Simulation summary

| formula | symmetry | system | method | remark | result | lab value |
|---|---|---|---|---|---|---|
| monoclinic LiSrC<sub>3</sub>O<sub>3</sub>N<sub>3</sub> | C2/c, no. 15 | - | r²SCAN | - | shear modulus of elasticity 30.4 GPa; E-modulus 78.8 GPa; Poisson coefficient 0.30; D<sub>calc</sub> 3.05 g/cc; bulk modulus 58.1 GPa; universal anisotropy factor A<sub>U</sub> 2.5 | - |
| monoclinic CdZn<sub>3</sub>S<sub>3</sub>Te | Cm, no. 8 | - | PBEsol | - | bulk modulus K 61 GPa | - |
| orthorhombic TlLa<sub>2</sub>AgS<sub>4</sub> | Cmcm, no. 63 | - | r2SCAN+rVV10 shifted to the HSE06 gap | - | calculated E<sub>onset</sub> − E<sub>g</sub> 1.14 eV; photon energy hν at the 10 per micron onset of direct absorption 3.48 eV; direct optical absorption coefficient α at λ = 589 nm 0.00 per μm; ideal solar cell efficiency η (thickness L = 0.5 μm, direct absorption) 6.2 % | - |
| Nb4N5 | I4/m | +1.6% biaxial strain in the (001) plane | HSEsol | - | volume per atom 11.1 Å³/atom | unstrained Nb4N5 (I4/m): volume = 11.28 Å³/atom (diffraction) |
| trigonal Rb<sub>3</sub>Zn<sub>2</sub>CoF<sub>9</sub> | P-3m1, no. 164 | - | r2SCAN+U shifted to the HSE06 gap | - | zero-frequency electronic refractive index 1.53; clamped-ion dielectric permittivity ε(∞) 2.34; refractive index at a wavelength of 589 nm 1.54; long-wavelength birefringence 0.001; birefringence at 589 nm 0.001; V-number 83 | - |
| rhombohedral Sc<sub>4</sub>AgZnAl<sub>2</sub> | R-3m, no. 166 | - | r²SCAN | - | average Bader volume of Sc 12.5 Å3; average Bader volume of Ag 26.8 Å3; average Bader volume of Zn 23.9 Å3; average Bader volume of Al 27.6 Å3 | - |
| V2NiCu | P4/mmm | - | MACE-MPA-0 (machine-learned potential) | - | bulk modulus K 155 GPa | - |
| monoclinic Ag<sub>2</sub>In<sub>2</sub>SeS<sub>3</sub> | C2, no. 5 | missing indium atom (v<sub>In</sub>), under the most favorable growth conditions for the defect | r2SCAN+rVV10 with HSE06 band edges | further charges may be stable | energy of formation for net charge +3 with the electron chemical potential at the VBM 2.34 eV; energy of formation for net charge +2 with the electron chemical potential at the VBM 2.23 eV; energy of formation for net charge +1 with the electron chemical potential at the VBM 2.28 eV; energy of formation for net charge -1 with the electron chemical potential at the VBM 3.17 eV | - |
| rhombohedral In<sub>2</sub>Ti<sub>6</sub>Si<sub>2</sub>O(PO<sub>4</sub>)<sub>12</sub> | R-3, no. 148 | - | r2SCAN shifted to the HSE06 gap | - | photon energy hν at the 1 per micron onset of direct absorption 4.50 eV; calculated E<sub>onset</sub> − E<sub>g</sub> 0.01 eV; photon energy hν at the 10 per micron onset of direct absorption 4.89 eV; direct optical absorption coefficient α at λ = 589 nm 0.00 per μm; ideal solar cell efficiency η (thickness L = 0.5 μm, direct absorption) 0.0 % | - |
| VRuSi | I4mm | on the lattice of MoRuSi | HSE06 | - | calculated band gap 0.00 eV | - |
| rhombohedral Y<sub>3</sub>MgPd<sub>8</sub> | R3m, no. 160 | - | r²SCAN | - | 4d orbital population per Y atom (occupied states) 2.0; normalized first moment of the occupied Y 4d projected density of states about E<sub>F</sub> -2.67 eV; 4d orbital population per Pd atom (occupied states) 9.3; normalized first moment of the occupied Pd 4d projected density of states about E<sub>F</sub> -3.09 eV | - |
| BaCuCoF6 | C2 | - | r2SCAN+U | without LO-TO splitting | ω<sub>max</sub>(Γ) 474 cm^-1 | - |
| hexagonal Sc<sub>3</sub>Mg<sub>2</sub>Ni<sub>3</sub> | P6<sub>3</sub>/mcm, no. 193 | - | r²SCAN | - | Sc 3d projected DOS at the Fermi level (states/eV per Sc atom) 1.04; Ni 3d projected DOS at the Fermi level (states/eV per Ni atom) 0.36 | - |
| C4H12Cu3Mo2N2O10 | P-1 | - | r2SCAN+U+rVV10 | - | electron density-of-states effective mass 17 m_0; effective density of states in the conduction band at 300 K 1.7e+21 cm⁻³; CB1–CB2 separation within the CBM spin channel 0.14 eV; effective mass of holes 8.0 m_0; effective hole mass for density of states calculations 5.1 m_0; 300 K effective density of valence-band states N<sub>V</sub> 2.9e+20 cm⁻³ | - |
| Sc2Mn3Ni | P63/mmc | - | r²SCAN | - | ⟨μ<sub>spin</sub>(Mn)⟩ including induced moments 2.76 Bohr magnetons | - |
| monoclinic ScSb<sub>3</sub>Se<sub>4</sub>Te<sub>2</sub> | Cm, no. 8 | uniaxial strain ε = -2% along [010] | mTASK | doubtful | average electron effective mass 0.34 m_0 | - |
| YHfIr2 | P4/mmm | - | PET-OMAD-S (machine-learned potential) | - | lowest zone-centre optic mode frequency (negative when imaginary) 85.89 cm^-1 | - |
| hawleyite (cadmium sulfide) | - | - | HSE06+D3 | - | calculated lowest direct bandgap 2.19 eV; D<sub>calc</sub> 4.89 g/cc; energy above the convex hull of competing phases -378 meV/atom | band gap = 2.42 eV (sphalerite, 298 K), density = 4.82 g/cm³ (cubic) |
| 2H-niobium diselenide | P6<sub>3</sub>/mmc, no. 194 | +4.5% [1-100]/[0001] shear strain | HSE06+D3(BJ) | without LO-TO splitting | ω<sub>max</sub>(Γ) 327 cm^-1 | - |
| Cu6As | R-3m | - | r²SCAN | - | CIE 1976 lightness 81; CIELAB a* (+ red, − green) -2; b* value 1; C*<sub>ab</sub> 2 | - |
| RhF3 | R-3c | - | r²SCAN | - | first moment of the normalized rhodium partial phonon density of states 257 cm^-1; first moment of the normalized fluorine partial phonon density of states 362 cm^-1 | - |
| rhombohedral NaRh(CO<sub>3</sub>)<sub>2</sub> | R-3, no. 148 | - | r²SCAN | - | elastic modulus c<sub>15</sub> -3.0 GPa | - |
| monoclinic La<sub>2</sub>ZnPdO<sub>6</sub> | P2<sub>1</sub>/c, no. 14 | lanthanum on the palladium site (La<sub>Pd</sub>) | r2SCAN with HSE06 band edges | - | (0/−) level relative to the valence band maximum 0.63 eV; (0/−) level's depth below the conduction band minimum 2.31 eV | - |
| tetragonal Zn<sub>2</sub>SnGeP<sub>4</sub> | I-4, no. 82 | - | r2SCAN+rVV10 | - | total magnetic moment per atom 0.00 μB per atom | - |